{"formula": "La3Co2Ga3", "sg": "#12", "xc": "r2SCAN", "shear modulus [GPa]": 32, "Young's modulus [GPa]": 82}
{"formula": "Heusler alloy Ru2TiGe", "case": "at 300 K", "xc": "r2SCAN", "frequency below which heat is carried (50%) [cm-1]": 138, "frequency below which heat is carried (90%) [cm-1]": 215}
{"formula": "LaFeSi2", "sg": "#12", "xc": "PBEsol", "density of states within about 0.4 eV of the Fermi level [states/eV per atom]": 0.774}
{"formula": "Zn3Mn9O16", "sg": "#115", "xc": "r2SCAN+U", "remark": "without LO-TO splitting", "highest zone-center phonon frequency [cm⁻¹]": 666}
{"formula": "SrCaPtAu", "sg": "F-43m", "xc": "r2SCAN", "nearest neighbours (Ca–Pt) [Å]": 3.15, "nearest neighbours (Sr–Au) [Å]": 3.15, "nearest neighbours (Sr–Pt) [Å]": 3.15}
{"formula": "C16H14ClNO", "sg": "P21", "xc": "r2SCAN+rVV10", "energy above hull [meV/atom]": 270, "cohesive energy [eV/atom]": 5.03, "density [g/cm³]": 1.45}
{"formula": "Sc3Ti2NbN6", "sg": "#12", "xc": "r2SCAN", "absorption of a small sphere in water (400 to 700 nm) [μm²/μm³]": 36, "absorption of a small sphere in water (700 to 1350 nm) [μm²/μm³]": 6.0}
{"formula": "TiS", "sg": "#187", "case": "(0001) face, top layer a half-occupied layer of S, then Ti", "xc": "r2SCAN", "tensile surface stress averaged over directions [N/m]": 1.5}
{"formula": "La3Sn2O", "sg": "Pnma", "xc": "r2SCAN", "volume [Å³ per atom]": 30.9}
{"formula": "ordered ZnS0.25Se0.75", "sg": "#156", "case": "at 3 GPa", "xc": "HSE06", "lattice constant a [Å]": 3.921, "lattice constant c [Å]": 12.88, "density [g/cm³]": 5.138, "mean distance to the nearest neighbour [Å]": 2.388, "shortest distance from Se to its first shell of neighbours [Å]": 2.418, "longest distance from Se to its first shell of neighbours [Å]": 2.442}
{"formula": "GaAl3As3P", "sg": "#160", "xc": "r2SCAN", "volume [Å³ per atom]": 22.2}
{"formula": "Al2BP2As", "sg": "#156", "case": "(11-20) face, 7.4 Å film", "xc": "TPSS", "remark": "doubtful: it includes the strain energy of another functional's geometry", "surface energy [J/m²]": 0.76}
{"formula": "Sn3Si2Ge", "sg": "#44", "case": "-1.5% biaxial strain in the (001) plane, other dimensions held", "xc": "PET-OMat-S+D3(BJ) (machine-learned potential)", "energy relative to the unstrained cell [meV/atom]": 4.901, "mean in-plane stress, positive in tension [GPa]": -1.988}
{"formula": "RuGa2", "sg": "#123", "xc": "vdW-DF-cx", "density of states within about 0.4 eV of the Fermi level [states/eV per atom]": 0.387}
{"formula": "γ-CsPbI3", "sg": "Pnma", "xc": "HSE06", "calculated least direct gap [eV]": 2.31, "calculated band gap with spin-orbit coupling [eV]": 1.18, "calculated least direct gap with spin-orbit coupling [eV]": 1.18}
{"formula": "La2MgZn5", "sg": "Cmcm", "xc": "r2SCAN", "resistivity times mean free path along worst axis [×10⁻¹⁶ Ω m²]": 36.1}
{"formula": "BaIn3Bi2", "sg": "#12", "xc": "HSE06", "calculated band gap [eV]": 0.00}
{"formula": "MnFeIr2", "sg": "I-4m2", "xc": "PBEsol", "remark": "doubtful", "volume [Å³ per atom]": 12.5}
{"formula": "Ga7AlP8", "sg": "F-43m", "case": "Cr on Ga's site, site 4a at 0 0 0, in the growth that favours it most", "xc": "r2SCAN with HSE06 band edges", "formation energy with Fermi level in mid gap [eV]": 1.41}
{"formula": "hexagonal close-packed Os", "xc": "PBE0", "Debye temperature [K]": 507, "experimental value": "Debye temperature 500 K (compiled low-temperature limit)"}
{"formula": "MoPt2-type WPt2", "xc": "r2SCAN", "density of states within about 0.2 eV of the Fermi level [states/eV per atom]": 0.541, "mean Fermi velocity [10⁵ m/s]": 5.724}
{"formula": "defect stannite ZnGa2Se4", "sg": "I-42m", "xc": "r2SCAN", "rms displacement along one axis at 298 K (Zn) [Å]": 0.112, "rms displacement along one axis at 298 K (Ga) [Å]": 0.099, "rms displacement along one axis at 298 K (Se) [Å]": 0.097}
{"formula": "BaSrNiGa", "sg": "R3m", "xc": "r2SCAN+rVV10", "layer net moment [μB per formula unit]": 0.35, "layer thickness between outermost nuclei [Å]": 4.02, "layer strain when freed [%]": 1.8, "layer spacing in the crystal [Å]": 8.47, "shortest contact between layers [Å]": 4.87}
{"formula": "Mg3MnTe4", "sg": "#115", "xc": "r2SCAN+rVV10", "volume [Å³ per atom]": 32.8}
{"formula": "YAg2IO6", "sg": "R-3", "xc": "r2SCAN", "mean electron effective mass [electron masses]": 0.37}
{"formula": "MgPd2Ga2", "sg": "#15", "xc": "r2SCAN", "mean Bader charge (Mg) [e]": 1.60, "mean Bader charge (Pd) [e]": -1.07, "mean Bader charge (Ga) [e]": 0.27}
{"formula": "γ-B", "case": "Al(B), site 4g at 0.33 0.98 0", "xc": "r2SCAN with HSE06 band edges", "zero phonon line (electron capture at charge +1) [eV]": 1.28, "relaxation energy (electron capture at charge +1) [eV]": 0.23, "mean phonon energy (electron capture at charge +1) [meV]": 81, "lower bound on the Huang Rhys factor (electron capture at charge +1)": 2.8, "classical barrier to nonradiative capture (electron capture at charge +1) [eV]": 1.23, "emission peak if radiative (electron capture at charge +1) [eV]": 1.05}
{"formula": "LaYAu3", "sg": "Cmcm", "xc": "r2SCAN", "formation energy [eV per atom]": -0.92}
{"formula": "Rh2O3(II)-type In2O3", "case": "+1.5% uniaxial strain along [010]", "xc": "r2SCAN", "lowest optical phonon at the zone centre (negative if imaginary) [cm⁻¹]": 96.84, "mean electronic relative permittivity": 4.713, "long-wavelength refractive index (mean over directions)": 2.171, "experimental value": "unstrained In2O3 (Ia-3): electronic permittivity 3.95, refractive index 1.95 (at 1250 nm)"}
{"formula": "NaLa2CuS4", "sg": "#63", "xc": "r2SCAN+rVV10", "energy above hull [meV/atom]": 66, "cohesive energy [eV/atom]": 5.11, "density [g/cm³]": 4.17}
{"formula": "IrSnTe4", "sg": "#10", "xc": "OFR2", "density of states within about 0.2 eV of the Fermi level [states/eV per atom]": 0.375}
{"formula": "Hf(CN2)2", "sg": "#60", "case": "electrons", "xc": "r2SCAN+SOC", "Seebeck coefficient at 600 K (doping 1e+18 per cm³) [μV/K]": -676, "Seebeck coefficient at 600 K (doping 1e+19 per cm³) [μV/K]": -479, "Seebeck coefficient at 600 K (doping 1e+20 per cm³) [μV/K]": -290, "Seebeck coefficient at 600 K (doping 1e+21 per cm³) [μV/K]": -139}